{"formula": "MgGeO3 (Pbca, polycrystal)", "source": "measured", "static permittivity": 6.8}